Computed values

Calculations on Ta4B15 in P-6m2 with r2SCAN yield a theoretical density of 9.30 g/cm^3, a decomposition energy (negative if stable) of 158 meV atom⁻¹, an E_coh of 6.91 eV atom⁻¹ and an electronic density of states at the Fermi level N(E_F) of 0.19 per eV per atom.

Calculations on SmCrSe3 in Pnma with r2SCAN yield a theoretical density of 6.76 g/cm^3 and a decomposition energy (negative if stable) of 14 meV atom⁻¹.

Calculations on C4HfZr3 in Pm-3m with PBEsol yield a theoretical density of 8.237 g/cm^3, a mean nearest-neighbor separation of 2.327 Å, a unit-cell edge length a of 4.654 Å, a Zr–neighbour distance averaged over the 6 closest atoms of 2.327 Å and a Hf–neighbour distance averaged over the 6 closest atoms of 2.327 Å.

Calculations on FeSi-type RuSi with PET-OMAD-S (machine-learned potential) yield an incompressibility of 203 GPa.

Calculations on Au2BiP2 in Cmcm with r2SCAN yield a hyperbolic bandwidth of 0.00 eV, a chroma of 6, a perceptual lightness L* of 78, a redness (a*) of -2, a b* (yellowness/blueness) of 6 and a minimum ħω_p over polarizations of 4.57 eV.

Calculations on O5Po2Rb2 in Pba2 with PBE0 yield a formation energy from the elements of -1.21 eV atom⁻¹.

With r2SCAN, we obtain for BiNa2Se4Tl in R-3m a net magnetization of 0.00 Bohr magnetons per atom.

With r2SCAN+rVV10, we obtain for BaF3O2Ta in P21 a theoretical density of 6.66 g/cm^3, a decomposition energy (negative if stable) of 41 meV atom⁻¹ and an E_coh of 6.37 eV atom⁻¹.

Calculations on CoF3He in I41/a with r2SCAN+U yield a volume of 13.5 Å³/atom.

Calculations on a nanosheet of InSbSe3 in R3m (1 ML) with MS2 (remark: doubtful: it includes the strain energy of another functional's geometry) yield a cleavage energy of 0.01 J m⁻².

Calculations on Ba2Co2O5 in P4/mmm (double counting: following, kelvin: 600) with PBEsol+DMFT at 600 K yield a minimum of the magnetic-ion character at the VBM and at the CBM (DMFT, 0 if gapless or if the gap is set by a wide band) of 71 %.

With PBEsol, we obtain for zinc-blende CdTe in F-43m a theoretical density of 5.804 g/cm^3, a mean nearest-neighbor separation of 2.815 Å, a unit-cell edge length a of 6.500 Å and a d_min(Cd–any atom) of 2.815 Å. When CdTe (F-43m) is measured, the density is 5.86 g/cm³ (300 K) and a = 6.477 Å.

With PET-OMAD-S (machine-learned potential), we obtain for CaO a volume of 13.5 Å³/atom. As measured, CaO (Fm-3m) has a volume of 13.94 Å³/atom (298 K, diffraction).

Calculations on fluorite-type F2Sr (at 15 GPa) with PBE yield a volume of 14.3 Å³/atom. In experiments on F2Sr (Fm-3m) at ambient pressure, the volume is 15.54 Å³/atom (diffraction).

With LDA, we obtain for BiAlO3 in I4/mcm a volume of 10.5 Å³/atom.

Calculations on B2Ni7Tm3 in R-3m with PBE yield a theoretical density of 9.94 g/cm^3, a decomposition energy (negative if stable) of 10 meV atom⁻¹ and an electronic density of states at the Fermi level N(E_F) of 0.62 per eV per atom.